Simulation summary

Calculations on NiAgCu2 (P4/mmm) with AM05 yield a volume of 12.3 Å³/atom.

With PET-OMAD-S (machine-learned potential), we obtain for TiTa2Ru3 (P4/mmm) a volume of 15.0 Å³/atom.

With PBEsol, we obtain for B3N2As (I-4m2) a volume of 8.1 Å³/atom.

With r2SCAN, we obtain for Sr4MgRe2O12 (R-3m) a volume of 12.5 Å³/atom.

Calculations on K3AsSe4 (R3c) with r2SCAN+rVV10 yield a volume of 30.5 Å³/atom.

With r2SCAN, we obtain for LiGe2As3 (Imm2) a volume of 23.0 Å³/atom.

With r2SCAN, we obtain for Li3CrH5 (P4/mbm) a volume of 8.1 Å³/atom.

Calculations on face-centered cubic Al (+0.5% axial strain in the [110] direction) with PET-MAD-S 1.6 (machine-learned potential) yield a volume of 16.0 Å³/atom. When unstrained Al (Fm-3m) is measured, the volume is 16.60 Å³/atom (diffraction).

With r2SCAN, we obtain for Li4CrN3 (Ibca) a volume of 9.2 Å³/atom.

Calculations on diamond cubic Sn (-1.6% axial strain in the [110] direction) with PET-OMAD-S (machine-learned potential) yield a volume of 34.6 Å³/atom. Measurements on unstrained Sn (Fd-3m) find a volume of 34.19 Å³/atom (diffraction).

Calculations on ZrTi3N4 (Pm-3m) with r2SCAN yield a volume of 10.2 Å³/atom.

With r2SCAN+rVV10, we obtain for Ca2NiO2Br2 (I4/mmm) a volume of 17.9 Å³/atom.

Calculations on SbF3 (R-3) with r2SCAN+rVV10 yield a volume of 16.3 Å³/atom. In experiments on SbF3 (Ama2), the volume is 16.76 Å³/atom (diffraction).

With r2SCAN, we obtain for ThMg2Sn2 (P4/mmm) a volume of 25.6 Å³/atom.

Calculations on HfZr2NbN4 (P-6m2) with PET-OMAD-S (machine-learned potential) yield a volume of 11.3 Å³/atom.

With r2SCAN+rVV10, we obtain for CaHgBr4 (C2/m) a volume of 30.7 Å³/atom.

Calculations on PdAu2Al6 (Immm) with r2SCAN yield a volume of 17.8 Å³/atom.

With r2SCAN, we obtain for GaSi2As (P3m1) a volume of 21.4 Å³/atom.

Calculations on Pb2BiO2 (P21/c) with rev-vdW-DF2 yield a volume of 25.1 Å³/atom.

With PBEsol, we obtain for RuTaAl2 (I4/mmm) a volume of 15.1 Å³/atom.

Calculations on NaNCO (R3m) (-2% (11-20) biaxial strain) with PET-OMat-S (machine-learned potential) yield a volume of 14.5 Å³/atom. When unstrained NaNCO (R3m) is measured, the volume is 13.93 Å³/atom (diffraction).

With PBE0, we obtain for Pb3ZrF10 (Pnma) a volume of 14.8 Å³/atom. Experimentally, Pb3ZrF10 (Cmcm) has a volume of 14.49 Å³/atom (diffraction).

Calculations on HfZrC2 (P-6m2) with PBEsol yield a volume of 14.8 Å³/atom.

With r2SCAN, we obtain for KCu3O2 (R3m) a volume of 22.4 Å³/atom.

Calculations on KTaTeO6 (Imma) with r2SCANh yield a volume of 14.9 Å³/atom.

With vdW-DF-cx, we obtain for ZB GaAs a volume of 22.9 Å³/atom. In the lab, it shows a volume of 22.59 Å³/atom (diffraction).

With r2SCANh, we obtain for NaLi3SiS4 (Cc) a volume of 19.6 Å³/atom.

Calculations on TiTaGaC (Pnma) with PBE yield a volume of 14.1 Å³/atom.

Calculations on LuNi4Au (F-43m) with r2SCAN yield a volume of 13.4 Å³/atom.

With PBEsol, we obtain for LiI (Fm-3m) (at 0.5 GPa) a volume of 25.2 Å³/atom. In experiments on LiI (Fm-3m) at ambient pressure, the volume is 27.00 Å³/atom (diffraction).

Calculations on GeSbSe (Pnna) (-1.5% (001) biaxial strain) with PET-OMAD-S+D3(BJ) (machine-learned potential) yield a volume of 26.3 Å³/atom.

With r2SCAN, we obtain for Ir6BeSn5B (P-62m) a volume of 16.6 Å³/atom.